crystal	symmetry	system	functional	V/N [Å³/atom]	lab value
Fr₃Mn₂Br₈	R3̄m, #166	-	r2SCAN+U+rVV10	38.2	-
Pd₅SbP	P4/mmm, #123	-	r2SCAN meta-GGA	15.8	-
wolframite-type zinc tungstate	-	-1% [010] uniaxial strain	DFT (PBEsol)	10.9	unstrained ZnWO4 (P2/c): volume 11.07 Å³/atom (293 K, diffraction)
silver indium selenide	C2/m, #12	-	DFT (PBEsol)	27.2	AgInSe2 (I-42d): volume 27.00 Å³/atom (diffraction)
PdFe2Te4	C2/m	-	DFT (PBEsol)	20.6	-
In₂Ga₄Te₅Se	Cm, #8	-3% (010) biaxial strain	rev-vdW-DF2	30.0	-
Zr₂VSi	P4/nmm, #129	-	r2SCAN meta-GGA	18.4	-
L12 Pt₃Al	-	+0.8% (110) biaxial strain	MEAM (force field)	14.6	-
AgInCr₄Te₈	F4̄3m, #216	-	r2SCAN+rVV10	27.6	-
LaPdAgGe₂	I4̄m2, #119	-	r2SCAN meta-GGA	20.1	-
HfRu₂Si₂	I4/mmm, #139	-	r2SCAN meta-GGA	15.3	-
Ca₃Mg₂Te₅	P6₃/mmc, #194	-	r2SCAN+rVV10	29.6	-
GdCo₃B₂	P6/mmm, #191	-	r2SCAN meta-GGA	10.9	volume 11.29 Å³/atom (diffraction)
ScZr₂As₂	P4/mbm, #127	-	r2SCAN meta-GGA	19.5	-
Ti₂Al₂C	P3̄m1, #164	-	r2SCAN+D4	14.1	-
La₃Si₂	P4/mbm, #127	-	optB86b-vdW	27.3	-